DFT results

Boltzmann equation in r2SCAN gives layered CoLiO2 (temperature: 300) a lattice thermal conductivity (κxx + κyy + κzz)/3 at 300 K in r2SCAN of 29.7 W/mK, a lattice contribution to the thermal conductivity along the least conducting axis at 300 K, calculated by solving the BTE with the r²SCAN functional of 8.28 W/mK, a ratio of largest to smallest principal lattice thermal conductivity at 300 K from the phonon Boltzmann equation at the r²SCAN level of 4.87, a mean ratio of phonon line width to phonon frequency at 300 K (DFT-BTE, r2SCAN) of 1.40 % and a r2SCAN BTE coherent share of κ_lat at 300 K of 1.00 %. Measurements on it find a thermal conductivity of 4 W/(m K) (polycrystal, 280 K, steady-state).
Boltzmann equation in r2SCAN gives PaSmO4 [P4/mmm, tetragonal] (temperature: 300) a lattice thermal conductivity (κxx + κyy + κzz)/3 at 300 K in r2SCAN of 9.4 W/mK, a lattice contribution to the thermal conductivity along the least conducting axis at 300 K, calculated by solving the BTE with the r²SCAN functional of 7.71 W/mK, a ratio of largest to smallest principal lattice thermal conductivity at 300 K from the phonon Boltzmann equation at the r²SCAN level of 1.33, a mean ratio of phonon line width to phonon frequency at 300 K (DFT-BTE, r2SCAN) of 2.92 % and a r2SCAN BTE coherent share of κ_lat at 300 K of 4.91 %.